monoclinic SrMnP2O8 [C2/m]; r²SCAN+U; TN: 2.9 K; TMF: 18 K; TCW: -21 K
monoclinic GaCoY [C2/m]; DFT-r2SCAN; TN: 216 K; TMF: 775 K; TCW: 686 K; magnon energy bandwidth: 1000 meV
orthorhombic ScGdO3 [Imma]; DFT-r2SCAN; TN: 4.8 K; TMF: 7.6 K; TCW: -5.1 K; magnon energy bandwidth: 0.60 meV; maximum magnon velocity v_max: 0.20 km s⁻¹; lowest spin-wave speed c_min: 0.14 km s⁻¹; vs expt.: ScGdO3 (Pnma): Néel temperature 2.6 K (by magnetisation and heat capacity, on a single crystal), Curie-Weiss temperature -6 K (approximate, Curie-Weiss fit 1.2-80 K, magnetic susceptibility)
monoclinic WSnF5 [C2/c]; r²SCAN+U; TN: 8.5 K; TMF: 23 K; TCW: -21 K; magnon energy bandwidth: 4.2 meV; maximum magnon velocity v_max: 2.3 km s⁻¹; lowest spin-wave speed c_min: 0.45 km s⁻¹
orthorhombic VMgO3 [Pnma]; r²SCAN+U; TN: 102 K; TMF: 152 K; TCW: 46 K; magnon energy bandwidth: 128 meV; maximum magnon velocity v_max: 15 km s⁻¹; lowest spin-wave speed c_min: 12 km s⁻¹; vs expt.: VMgO3 (Cmc21): Néel temperature 5.2 K (give or take 0.5, by electron spin resonance and susceptibility)
tetragonal AgFeSrP [P4/nmm]; DFT-r2SCAN; TN: 334 K; TMF: 617 K; TCW: -966 K; magnon energy bandwidth: 375 meV; maximum magnon velocity v_max: 110 km s⁻¹
monoclinic ordered K0.5Na0.5FeBr3 [C2/c]; r²SCAN+U+rVV10; TN: 11 K; TMF: 31 K; TCW: -35 K; magnon energy bandwidth: 4.1 meV; maximum magnon velocity v_max: 2.3 km s⁻¹; lowest spin-wave speed c_min: 0.70 km s⁻¹
cubic HfMnBa2O6 [Fm-3m]; r²SCAN+U; TN: 6.1 K; TMF: 18 K; TCW: -79 K; magnon energy bandwidth: 8.4 meV; maximum magnon velocity v_max: 5.9 km s⁻¹; lowest spin-wave speed c_min: 1.3 km s⁻¹
triclinic CrMgSF5 [P-1]; r²SCAN+U; TN: 24 K; TMF: 69 K; TCW: -58 K
monoclinic VTaO4 [P2/c]; r²SCAN+U; TN: 20 K; TMF: 55 K; TCW: -47 K; magnon energy bandwidth: 15 meV; maximum magnon velocity v_max: 5.3 km s⁻¹; lowest spin-wave speed c_min: 1.6 km s⁻¹
rhombohedral TiWP3O12 [R3c]; r²SCAN+U; TN: 1.6 K; TMF: 2.2 K; TCW: -2.2 K; magnon energy bandwidth: 1.1 meV; maximum magnon velocity v_max: 0.62 km s⁻¹
monoclinic CoAcF6 [C2/m]; r²SCAN+U; TN: 12 K; TMF: 17 K; TCW: -18 K
Cu2RuO5 [C2/m]; DFT-r2SCAN; TN: 145 K; TMF: 295 K; TCW: -197 K
tetragonal CoAgPO4 [I-4]; r²SCAN+U; TN: 1.9 K; TMF: 2.6 K; TCW: -3.0 K; magnon energy bandwidth: 0.48 meV; maximum magnon velocity v_max: 0.27 km s⁻¹; lowest spin-wave speed c_min: 0.16 km s⁻¹
orthorhombic TiFeO3 [Cmcm]; r²SCAN+U; TN: 27 K; TMF: 40 K; TCW: -19 K; magnon energy bandwidth: 6.7 meV; maximum magnon velocity v_max: 1.8 km s⁻¹; lowest spin-wave speed c_min: 1.2 km s⁻¹; vs expt.: TiFeO3 (ilmenite, R-3): Néel temperature 55 K (approximate), Curie-Weiss temperature 17 K
monoclinic OsSr2Na3O6 [C2/m]; DFT-r2SCAN; TN: 17 K; TMF: 26 K; TCW: -34 K; magnon energy bandwidth: 5.3 meV; maximum magnon velocity v_max: 3.8 km s⁻¹; lowest spin-wave speed c_min: 1.3 km s⁻¹
monoclinic AgV2O10P2 [P2_1/c]; r²SCAN+U; TN: 2.1 K; TMF: 9.9 K; TCW: -8.9 K
monoclinic CuF2·2H2O [C2/m]; r²SCAN+U+rVV10; TN: 15 K; TMF: 27 K; TCW: -27 K; magnon energy bandwidth: 14 meV; maximum magnon velocity v_max: 8.1 km s⁻¹; lowest spin-wave speed c_min: 0.61 km s⁻¹; vs expt.: Néel temperature 11 K (NMR and specific heat), Curie-Weiss temperature -37 K
high-pressure V2O9P2; r²SCAN+U; TN: 7.8 K; TMF: 24 K; TCW: -15 K; magnon energy bandwidth: 12 meV; maximum magnon velocity v_max: 5.4 km s⁻¹; lowest spin-wave speed c_min: 0.74 km s⁻¹
monoclinic CoNaF4 [P2_1/c]; r²SCAN+U; TN: 123 K; TMF: 263 K; TCW: -270 K
tetragonal VHfBa2O6 [I4/mmm]; r²SCAN+U; TN: 15 K; TMF: 38 K; TCW: -40 K; magnon energy bandwidth: 20 meV; maximum magnon velocity v_max: 12 km s⁻¹
RaCoF4 [P21]; r²SCAN+U; TN: 35 K; TMF: 85 K; TCW: -88 K
monoclinic ZnVO5P [C2/c]; r²SCAN+U; TN: 16 K; TMF: 70 K; TCW: 64 K; magnon energy bandwidth: 36 meV; maximum magnon velocity v_max: 2.1 km s⁻¹; lowest spin-wave speed c_min: 0.08 km s⁻¹
tetragonal Co2Mg2P [P4/mbm]; DFT-r2SCAN; TN: 586 K; TMF: 960 K; TCW: 773 K; magnon energy bandwidth: 819 meV; maximum magnon velocity v_max: 43 km s⁻¹